Computed values

Calculations on Ba6Sn2Ge [P-62m] with r²SCAN yield a DOS at EF of 0.023 per eV per atom.
With r2SCAN+rVV10, we obtain for Sr2GaSnP [P21/m] a principal EFG component Vzz at the P site of -4.44 ×10²¹ V/m² and a P quadrupolar asymmetry parameter ηQ of 0.97.
Calculations on C₁₆H₂₂N₈O [C2, no. 5] with r2SCAN+rVV10 shifted to the HSE06 gap yield a zero-frequency electronic refractive index of 1.76, a high-frequency dielectric constant of 3.08, an index of refraction at 589 nm of 1.81, a birefringence in the long-wavelength limit of 0.347, a birefringence at 589 nm of 0.399 and an Abbe number Vd of 19.
Calculations on willemite-type zinc germanate with r²SCAN yield an energy above the convex hull of 8 meV per atom, a cohesive energy per atom of 4.34 eV/atom and a mass per unit volume of 4.78 g/cm^3. When it is measured, the density is 4.82 g/cm³ (hexagonal).
Calculations on Zr₃MnAl₃Si₂ [P6̄2m, no. 189] with r²SCAN yield a C11 of 210 GPa, a C12 of 71.1 GPa, a C13 of 94.0 GPa, a C33 of 207 GPa and a C44 of 105 GPa.
With r²SCAN, we obtain for Ni₃Cu₄ [C2/m, no. 12] an average volume per atom of 11.2 A^3/atom.
With MS-B86bl, we obtain for FeZn₆ [Fm3̄m, no. 225] (nonmagnetic calculation) (remark: doubtful: it includes the strain energy of another functional's geometry) an energy relative to the ferromagnetically initialized state of 183.0 meV per Fe atom.
With r2SCAN+rVV10, we obtain for Ni₅PdTe₁₂ [C2/m, no. 12] a Te 5p orbital occupancy per atom of 4.2 and a Te 5p-band center vs. EF (occupied states) of -3.55 eV.
With HSE06 + spin-orbit coupling, we obtain for conduction electrons in Ba₂Zn₇F₁₈ [P1̄, no. 2] a thermoelectric power at 600 K and a carrier density of 1e+18 cm⁻³ of -492 uV/K, a thermoelectric power at 600 K and a carrier density of 1e+19 cm⁻³ of -296 uV/K and a thermoelectric power at 600 K and a carrier density of 1e+20 cm⁻³ of -122 uV/K.
Calculations on SnHf₄O₉ [C2, no. 5] with AK13 yield a hole effective mass (harmonic mean over directions) of 3.091 m_0.
Calculations on KBiSe₂ [R3m, no. 160] with HSE06 yield a theoretical band-gap energy of 1.63 eV. Experimentally, KBiSe2 (R-3m) has a band gap of 1.09 eV (powder, diffuse reflectance).
With HSE06, we obtain for iron at an interstitial site in Si₂(CN₂)N₂ [Aea2, no. 41] an emission bandwidth at 300 K for hole capture by a center of charge 0 of 0.82 eV.